Calculated properties

- CsN3·H2O (space group Pnma, No. 62): r²SCAN energy of formation -0.54 eV per atom
- KAgI2 (space group Cmc2_1, No. 36): GGA-PBEsol calculated band gap 2.12 eV
- In3GaSb4 (space group P-43m): GGA-PBEsol bulk modulus 45 GPa
- B2 AuZn, at 20 gigapascals: GGA-PBEsol resistivity at 300 K 4.9 μΩ cm [measured: AuZn (Pm-3m) at ambient pressure: resistivity 7.9 μΩ cm (298 K)]
- YMgHgCd (space group F-43m): r²SCAN density 7.77 g/cm³, energy above competing phases 4 meV/atom, cohesive energy 2.27 eV/atom, states at Fermi level 0.31 per eV per atom
- ZnC4O4 (space group I-4, No. 82): r²SCAN+rVV10 lowest optical vibration 119 cm⁻¹, highest vibration at Γ, with the longitudinal shift 1840 cm⁻¹, total width of the hyperbolic ranges 272 cm⁻¹, lowest polar vibration 119 cm⁻¹
- RbBaBiHfO6 (space group F-43m, No. 216): r²SCAN density 7.99 g/cm³, energy above competing phases 12 meV/atom, cohesive energy 5.29 eV/atom
- K2PdI3Cl (space group Amm2, No. 38): r²SCAN+rVV10 density 3.92 g/cm³, energy above competing phases 52 meV/atom, cohesive energy 2.91 eV/atom
- CaMg2Bi2 (space group P-3m1, No. 164), at 4 gigapascals: PET-OMAD-S (machine-learned potential) bulk modulus 52 GPa [measured: CaMg2Bi2 (P-3m1) at ambient pressure: bulk modulus 36 GPa (resonant ultrasound spectroscopy)]
- RbAt (space group Fm-3m, No. 225): r²SCAN+rVV10 energy of formation -1.51 eV per atom
- LiMoO3 (space group P-1): r²SCAN net moment 0.00 μB per atom
- gamma-CsPbCl3: GGA-PBE volume 35.6 Å³ per atom [measured: CsPbCl3 (Pm-3m): volume 35.22 Å³/atom (diffraction)]
- MnBr2 (space group P-1): r²SCAN+rVV10 energy of formation -1.20 eV per atom [measured: MnBr2 (hexagonal, P-3m1): formation enthalpy -384.9 kJ/mol (298 K)]
- hexagonal close-packed Lu, at 0.5 gigapascals: GGA-PBEsol (remark: without LO-TO splitting) top optical phonon 129 cm⁻¹
- Ba2Si2O5Cl2 (space group R32, No. 155): optB86b-vdW net moment 0.00 μB per atom
- Th3Si2 (space group P4/mbm, No. 127): r²SCAN net moment 0.00 μB per atom